Simulation summary

Within r²SCAN+U shifted to the HSE06 gap, nickel(II) arsenate (Ni<sub>3</sub>(AsO<sub>4</sub>)<sub>2</sub>) (space group P-1) is found to have a refractive index n for 589 nm light polarised at 30° to the c axis of 1.93, a refractive index at 589 nm in a direction 62° from the b axis of 1.97 and a refractive index at 589 nm in a direction 25° from the a axis of 2.02.
Within r²SCAN shifted to the HSE06 gap, Na<sub>3</sub>Bi<sub>2</sub>ScO<sub>6</sub> (space group C2/m) is found to have a refractive index n for 589 nm light polarised normal to (001) of 2.15, a n<sub>b</sub>(589 nm) of 2.36 and an index of refraction for a-polarized light (589 nm) of 2.36.
TlPdGaF6 (space group P312) was studied in r²SCAN shifted to the HSE06 gap, where its ordinary refractive index at 589 nm equals 1.62 and its refractive index along the c axis at 589 nm equals 1.60.
CaCrO(AsO<sub>4</sub>) (space group P2<sub>1</sub>2<sub>1</sub>2<sub>1</sub>) was studied in r²SCAN+U shifted to the HSE06 gap, where its index of refraction for a-polarized light (589 nm) equals 1.97, its n<sub>b</sub>(589 nm) equals 1.85 and its refractive index along the c axis at 589 nm equals 1.90.
ZIS (ZnIn<sub>2</sub>S<sub>4</sub>) (space group P2/m) was studied in r²SCAN+rVV10 shifted to the HSE06 gap, where its n<sub>b</sub>(589 nm) equals 2.54, its refractive index n for 589 nm light polarised at 22° to the c axis equals 2.56 and its refractive index at 589 nm in a direction 12° from the a axis equals 2.58. Experimentally, ZnIn2S4 (R3m) has a refractive index of 2.5 (single crystal, at 480 nm, interference fringes at 10 micrometre wavelength).
Within r²SCAN+rVV10 shifted to the HSE06 gap, Sr2SI2 (space group R-3m) is found to have an ordinary refractive index at 589 nm of 2.03 and a refractive index along the c axis at 589 nm of 2.04.
Within r²SCAN shifted to the HSE06 gap, KLiPuS3 (space group Cmcm) is found to have an index of refraction for a-polarized light (589 nm) of 3.48, a n<sub>b</sub>(589 nm) of 2.24 and a refractive index along the c axis at 589 nm of 3.30.
Within r²SCAN shifted to the HSE06 gap, Cs3NaCr2O8 (space group P-3m1) is found to have an ordinary refractive index at 589 nm of 1.89 and a refractive index along the c axis at 589 nm of 1.91.
Within r²SCAN+U shifted to the HSE06 gap, MgZrV<sub>2</sub>O<sub>6</sub> (space group P1) is found to have a refractive index n for 589 nm light polarised at 21° to the c axis of 2.16, a refractive index at 589 nm in a direction 61° from the b axis of 2.20 and a refractive index at 589 nm in a direction 24° from the a axis of 2.25.
Within r²SCAN+rVV10 shifted to the HSE06 gap, C<sub>16</sub>H<sub>16</sub>CuN<sub>4</sub>O<sub>8</sub> (space group P-1) is found to have a refractive index at 589 nm in a direction 26° from the a axis of 1.53, a refractive index n for 589 nm light polarised at 17° to the c axis of 1.98 and a refractive index at 589 nm in a direction 45° from the b axis of 2.02.
Within r²SCAN+rVV10 shifted to the HSE06 gap, Rb<sub>2</sub>YScTe<sub>4</sub> (space group P2/m) is found to have a refractive index n for 589 nm light polarised normal to (001) of 2.66, an index of refraction for a-polarized light (589 nm) of 3.07 and a n<sub>b</sub>(589 nm) of 3.07.
C<sub>14</sub>H<sub>28</sub>MnN<sub>6</sub>O<sub>4</sub>S<sub>2</sub> (space group P-1) was studied in r²SCAN+rVV10 shifted to the HSE06 gap, where its refractive index n for 589 nm light polarised at 38° to the c axis equals 1.63, its refractive index at 589 nm in a direction 27° from the b axis equals 1.64 and its refractive index n for 589 nm light polarised at 54° to the c axis equals 1.73.